Calculations on CaPt (space group Pm-3m) with PBEsol, harmonic yield an ω_upper/ω_lower for the first phonon band gap (PBEsol, 1 if none) of 1.79, an E_ZPE from PBEsol phonons of 23.8 meV/atom and a harmonic lattice entropy at 298 K from PBEsol phonons of 85.2 J/(mol K). With PET-MAD, harmonic, on a structure that the potential relaxed and DFT didn't, we obtain for LiWH4 (space group I41/amd) (element: H) a MLIP ratio of the top to the bottom of the first phonon gap (1 if gapless) of 1.51, a MLIP zero-point energy E_ZPE of 167.1 meV/atom, a vibrational entropy at 298 K from a machine-learning potential of 61.2 J/(mol K), a hydrogen phonon band centre from a machine-learned interatomic potential of 1235 cm^-1, a mean force constant of H from a machine-learned potential of 95 N/m and a 1D u_rms (H, 0 K, ML potential) of 0.1216 Å. Experiment gives Na2O (Fm-3m) at ambient pressure a heat capacity of 69.12 J/(mol K) (298 K) and a standard entropy of 75.06 J/(mol K) (298.15 K). Calculations on sodium monoxide (Na2O) (space group Fm-3m) (at 5 GPa) with PET-OMAD-S (machine-learned potential) yield a lowest optical-branch frequency at the BZ center (negative for an imaginary mode) of 266.8 cm^-1, a linear CTE α_avg (300 K) of 16.34 ×10⁻⁶ K⁻¹, a mode-averaged Grüneisen parameter at T = 300 K of 1.192, a Cp at 300 K of 66.30 J/(mol K) and a S(298.15 K) of 68.49 J/(mol K). With PBEsol, quasi-harmonic to first order, at constant pressure, we obtain for Ti2Ni5Pt (space group Cmcm) an isobaric heat capacity Cp at 300 K (PBEsol) of 188.8 J/(mol K). Experimentally, YB2 (P6/mmm) has a linear thermal expansion coefficient of 8.5 10⁻⁶/K (along c, 300 to 900 K), a linear thermal expansion coefficient of 9.4 10⁻⁶/K (in the basal plane, 300 to 900 K) and a linear thermal expansion coefficient of 8.5 10⁻⁶/K (along c, 300 to 900 K). With PET-OMAD-S (machine-learned potential), we obtain for AlB2-type yttrium diboride (YB2) (space group P6/mmm) a lowest optical-branch frequency at the BZ center (negative for an imaginary mode) of 349.1 cm^-1, a linear CTE α_avg (300 K) of 7.389 ×10⁻⁶ K⁻¹, an in-plane (⊥ c) coefficient of linear thermal expansion at 300 K of 8.018 ×10⁻⁶ K⁻¹, a c-axis coefficient of thermal expansion (CTE) at 300 K of 6.131 ×10⁻⁶ K⁻¹, a mode-averaged Grüneisen parameter at T = 300 K of 1.348 and a Cp at 300 K of 54.54 J/(mol K). Calculations on T′-phase Eu2CuO4 with PBEsol, harmonic yield a harmonic lattice entropy at 298 K from PBEsol phonons of 170.8 J/(mol K), a PBEsol-calculated frequency of the lowest-lying cell-doubling phonon (negative for an unstable mode) of 54 cm^-1, an ω_max(Γ) (PBEsol, no NAC) of 556 cm^-1, a PBEsol mean phonon frequency ⟨ω⟩ of 270 cm^-1, an E_ZPE from PBEsol phonons of 50.2 meV/atom and an ω_upper/ω_lower for the first phonon band gap (PBEsol, 1 if none) of 1. With PBEsol, quasi-harmonic to first order, at constant pressure, with the electrons' part, if any, we obtain for YNiN (space group P42/mmc) an isobaric heat capacity Cp at 300 K (PBEsol) of 65.4 J/(mol K). With PET-OMAD-S (machine-learned potential), we obtain for Ir3Ag (space group P4/mmm) a lowest optical-branch frequency at the BZ center (negative for an imaginary mode) of 95.97 cm^-1, a linear CTE α_avg (300 K) of 7.271 ×10⁻⁶ K⁻¹, a mode-averaged Grüneisen parameter at T = 300 K of 2.053, a Cp at 300 K of 96.68 J/(mol K) and a S(298.15 K) of 138.92 J/(mol K).